According to G0W0 with the Bethe-Salpeter equation (from r2SCAN), Mg2CdO3 (space group P-3m1) (remark: estimated for the indirect exciton, with the direct one at 4.15 eV) has a calculated optical band gap (G0W0-BSE) of 4.03 eV.
At the G0W0 with the Wannier-Mott model (from r2SCAN) level, BGGSe (space group P1) (remark: with the binding by the Wannier-Mott model) shows a calculated optical band gap (G0W0-BSE) of 3.22 eV and a lowest direct excitonic transition energy from G₀W₀ and the Bethe–Salpeter equation of 3.22 eV. As measured, BaGa2GeSe6 (alloy, R3) has a band gap of 2.22 eV.
According to G0W0 with the Wannier-Mott model (from r2SCAN), SrMg2N2 (space group P-3m1) (remark: with the binding by the Wannier-Mott model) has a calculated optical band gap (G0W0-BSE) of 3.33 eV and a lowest direct excitonic transition energy from G₀W₀ and the Bethe–Salpeter equation of 3.33 eV.
According to G0W0 with the Wannier-Mott model (from r2SCAN), Al4SiC4 (space group P63mc) (remark: estimated for the indirect exciton, with the direct one at 2.86 eV, and with the binding by the Wannier-Mott model) has a calculated optical band gap (G0W0-BSE) of 2.15 eV. Experiment gives it a band gap of 2.5 eV (hexagonal wurtzite-type Al4SiC4, phase modulated spectroscopic ellipsometry).